Simulation summary

| crystal | symmetry | case | measured | method | remark | result |
|---|---|---|---|---|---|---|
| LaY7O12 | I212121 | holes | - | HSE06 + spin-orbit coupling | - | max. power factor/τ (T = 300 K) 6.3 ×10¹⁰ W/(m K² s); max. power factor/τ (T = 600 K) 7.4 ×10¹⁰ W/(m K² s); max. power factor/τ (T = 900 K) 8.7 ×10¹⁰ W/(m K² s) |
| pyrochlore Zr₂Ce₂O₇ | - | - | - | r²SCAN+U | - | EFG tensor eigenvalue Vzz for Zr 12.3 ×10²¹ V/m²; quadrupole asymmetry parameter for zirconium 0.00; magnitude of e²qQ/h at the Zr site 52.2 MHz; highest nuclear quadrupole resonance frequency of zirconium 15.6 MHz |
| VTe2 | P-3m1 | on the lattice of SnTe2 | - | rVV10 | - | lowest zone-center optical phonon frequency (negative if imaginary) 60.13 cm⁻¹ |
| orthorhombic Co₅FeMn₆ | Immm, orthorhombic | - | - | r²SCAN | metallic, and in good metals electrons carry most of the heat | B/G ratio 1.63; vl 6.26 km/s; transverse sound velocity 3.64 km/s; average speed of sound 4.03 km/s; characteristic Debye temperature Θ 527 K; κ_min 1.4 W/m·K |
| stannite SnZnCu₂Se₄ | - | under biaxial strain of +2% in the (110) plane | unstrained SnZnCu2Se4 (I-42m): volume 22.93 Å³/atom (diffraction) | GAM | - | average volume per atom 26.2 Å3/atom |
| hexagonal GaLuO₃ | P6₃cm, hexagonal | - | GaLuO3 (phase not stated): density 8.8 g/cm³ | PBE0 | - | computed minimum direct band gap 5.33 eV; mass per unit volume 8.19 g/cm³; E_compound − E_competing phases 15 meV/atom |
| monoclinic ScBiSr₂O₆ | P2₁/c, monoclinic | free carriers (electrons) | - | r²SCAN + spin-orbit coupling | - | max. power factor/τ (T = 300 K) 9.3 ×10¹⁰ W/(m K² s); max. power factor/τ (T = 600 K) 27 ×10¹⁰ W/(m K² s); max. power factor/τ (T = 900 K) 45 ×10¹⁰ W/(m K² s) |
| AlZr2S4 | Fd-3m | - | - | r²SCAN, for the best-conducting or the mean polarisation | - | lowest plasmon energy for the most conductive or the average polarisation 1.93 eV |
| trigonal Zn₈MgSc₃ | P3m1, trigonal | - | - | r²SCAN | - | E_form -0.35 eV per atom |
| monoclinic NiNaO₂ | - | - | - | HSE06 | - | E_form -1.35 eV per atom |
| rhombohedral AlCuRu₂Sc₄ | R3̄m, rhombohedral | - | - | r²SCAN | - | ρλ along the worst axis 15.8 ×10⁻¹⁶ Ω m² |
| tetragonal SnVZr | P4/nmm, tetragonal | - | - | r²SCAN | - | magnitude of e²qQ/h at the V site 1.19 MHz; highest nuclear quadrupole resonance frequency of vanadium 0.255 MHz; EFG tensor eigenvalue Vzz for Sn -1.84 ×10²¹ V/m²; quadrupole asymmetry parameter for tin 0.00 |
| monoclinic Cu₂LiRb₃Cl₈ | C2/m, monoclinic | - | - | r²SCAN+rVV10 | - | energy offset ΔE to the next same-spin valence band 0.02 eV |
| NbMnCo4 | F-43m | - | - | r²SCAN | - | lightness in the CIE L*a*b* color space 80; a* value 2; b* (CIELAB color) 2; CIE 1976 a,b chroma 3 |
| tetragonal CoCa₂C | I4̄2d, tetragonal | - | - | r²SCAN | - | EFG tensor eigenvalue Vzz for Ca -7.44 ×10²¹ V/m²; quadrupole asymmetry parameter for calcium 0.03; magnitude of e²qQ/h at the Ca site 7.34 MHz; highest nuclear quadrupole resonance frequency of calcium 1.57 MHz; EFG tensor eigenvalue Vzz for Co -8.62 ×10²¹ V/m²; quadrupole asymmetry parameter for cobalt 0.04 |
| a-AlTaO₄–Si₃Ge interface | - | - | - | r²SCAN with hybrid band edges | a learned potential made the glass; this method failed its lab check | conduction band step from Si₃Ge to AlTaO₄ 1.028 eV; valence band step from AlTaO₄ to Si₃Ge 4.418 eV |